{"formula": "ReFeP", "sg": "Pnma", "xc": "PET-OMat-S (machine-learned potential)", "formation enthalpy [eV per atom]": -0.39}
{"formula": "GaSr2Ge3", "sg": "Cm, No. 8", "xc": "r2SCAN", "imaginary part of the dielectric constant due to interband transitions at 0.5 eV": 14, "imaginary part of the dielectric constant due to interband transitions at 0.75 eV": 11, "imaginary part of the dielectric constant due to interband transitions at 1 eV": 7.6, "imaginary part of the dielectric constant due to interband transitions at 1.25 eV": 6.1, "imaginary part of the dielectric constant due to interband transitions at 1.5 eV": 7.7, "imaginary part of the dielectric constant due to interband transitions at 2 eV": 11}
{"formula": "ScCr2B2", "sg": "I4/mmm", "xc": "r2SCAN", "main component V_zz of the EFG tensor at Sc [×10²¹ V/m²]": -2.18, "η of the EFG at Sc": 0.00, "magnitude of e²qQ/h at the Sc site [MHz]": 11.6, "Sc NQR frequency ν_NQR (highest line) [MHz]": 2.48, "main component V_zz of the EFG tensor at Cr [×10²¹ V/m²]": -2.38, "η of the EFG at Cr": 0.00}
{"formula": "Hf5YN4(201) surface", "sg": "C2/m, No. 12", "xc": "r2SCAN", "WF [eV]": 3.48}
{"formula": "SnAgYCa", "sg": "F-43m, No. 216", "xc": "r2SCAN", "density of states at the Fermi energy [per eV per atom]": 0.39}
{"formula": "NiIrY2(100) surface", "sg": "P21/m, No. 11", "case": "5.2 Å film", "xc": "HSE06", "calculated E_gap [eV]": 0.00}
{"formula": "Ga2Mg2Se5", "sg": "P-3m1, No. 164", "xc": "r2SCAN+rVV10", "Pugh's ductility index (B/G)": 1.78, "compressional wave velocity [km/s]": 3.91, "transverse sound velocity [km/s]": 2.21, "average acoustic velocity [km/s]": 2.46, "Debye characteristic temperature [K]": 257, "minimum phonon thermal conductivity [W/mK]": 0.57}
{"formula": "VCr2MnO6", "sg": "P1, No. 1", "xc": "HSE06", "calculated smallest valence-to-conduction band separation at the same k-point [eV]": 1.93}
{"formula": "Sr2NaIO6", "sg": "P21/c, No. 14", "xc": "r2SCAN", "one-dimensional r.m.s. amplitude of vibration of sodium atoms at 0 K [Å]": 0.057, "one-dimensional r.m.s. amplitude of vibration of strontium atoms at 0 K [Å]": 0.042, "one-dimensional r.m.s. amplitude of vibration of iodine atoms at 0 K [Å]": 0.029, "one-dimensional r.m.s. amplitude of vibration of oxygen atoms at 0 K [Å]": 0.060}
{"formula": "PtPdNb2", "sg": "Cmmm, No. 65", "xc": "r2SCAN", "C44 [GPa]": 137, "C55 [GPa]": 36.6, "C66 [GPa]": 136}
{"formula": "Mg3In4Bi5", "sg": "C2/m", "xc": "r2SCAN+rVV10", "formation enthalpy [eV per atom]": -0.04}
{"formula": "AlAgSiTe4", "sg": "I-4, No. 82", "case": "+1.6% uniaxial strain along [001]", "xc": "B1WC", "calculated E_gap [eV]": 1.85}
{"formula": "NaIO3", "sg": "R3m, No. 160", "experiment": "NaIO3 (Pna21): volume 14.94 Å³/atom (diffraction)", "xc": "r2SCAN+D4", "atomic volume [A^3/atom]": 17.5}
{"formula": "Ni15Zn4As", "sg": "P4/mmm", "xc": "r2SCAN", "atomic volume [A^3/atom]": 11.1}
{"formula": "BaSi", "sg": "Pnma, No. 62", "xc": "r2SCAN", "⟨V_Bader⟩(Ba) [Å^3]": 30.6, "⟨V_Bader⟩(Si) [Å^3]": 31.9}
{"formula": "TcK2Br2Cl4", "sg": "C2/m, No. 12", "xc": "r2SCAN+rVV10", "m_e*[010] [mₑ]": 1.9, "conduction-band effective mass along c [mₑ]": 2.4}